## monoclinic S4 Sn1 U1 in C2/m
r2SCAN+rVV10 results
convex hull distance ΔE_hull: 216 meV atom⁻¹
atomisation energy per atom: 4.57 eV/atom
crystallographic density D_x: 5.16 g/cm^3
E_form (SOC): -0.968 eV/atom

## MoFe₂ Laves phase
DFT (r2SCAN) results
ΔE_f: 0.14 eV/atom

## triclinic C₅H₇N₃OS in P-1
r2SCAN+rVV10 results
convex hull distance ΔE_hull: 234 meV atom⁻¹
atomisation energy per atom: 4.56 eV/atom
crystallographic density D_x: 1.60 g/cm^3

## monoclinic As1 O4 Ti1 in Cm
r2SCAN+U results
mean Bader effective charge Q_B of Ti: 2.43 e
mean Bader effective charge Q_B of As: 2.36 e
mean Bader effective charge Q_B of O: -1.20 e

## trigonal Co1 Cu3 In6 in P3m1
DFT (r2SCAN) results
shear modulus of elasticity: 36.6 GPa
Young's modulus of elasticity: 96.7 GPa
Poisson ratio (ν): 0.32
crystallographic density D_x: 8.40 g/cm^3
hydrostatic bulk modulus: 89.0 GPa
elastic anisotropy index Aᵁ: 0.86

## stillwellite-type strontium borophosphate
DFT (r2SCAN) results
refractive index for light polarized perpendicular to the c axis: 1.642
refractive index n_c (E ∥ c): 1.661

## cubic Pd1 Pt1 Ti6 in Pm-3
DFT (r2SCAN) results
Curie–Weiss temperature: 100 K

## cubic Cl6 Fr2 In1 Tl1 in Fm-3m
r2SCAN+rVV10 shifted to the HSE06 gap results
n(0): 1.83
electronic part of the relative permittivity (ε_el): 3.37
real refractive index (589 nm): 1.89
Abbe no.: 20
direct absorption edge (α = 1 μm⁻¹): 4.00 eV
theoretical blueshift of the absorption onset from the bandgap: 0.72 eV

## Th9PaO20 in P-1
hybrid DFT (HSE06) results
theoretical band gap: 2.29 eV

## cupromolybdite (Cu₃Mo₂O₉)
r2SCAN+U results
highest spin moment in any atom-centred sphere: 0.73 μ_B
mean spin splitting ⟨ΔE_s⟩ of the filled bands (topmost 1 eV): 0.005 eV
average spin splitting within 1 eV above the conduction band minimum: 0.001 eV
ΔE (lowest non-altermagnetic order minus lowest altermagnetic order): 0.7 meV per magnetic atom
experimental value: ordered moment 0.74 μB (for Cu, the largest of the copper sites' moments, at 1.6 K, by neutron diffraction, on a powder)

## orthorhombic Ge2 Ni1 Pt3 in Ibam
DFT (r2SCAN) results
bandwidth of hyperbolic dispersion: 0.00 eV
average interband contribution to Im(ε) in the 800–2500 nm range: 40

## orthorhombic Ca1 Fe1 Mg14 O16 in Pmmm
r2SCAN+U results
bulk elastic modulus: 161 GPa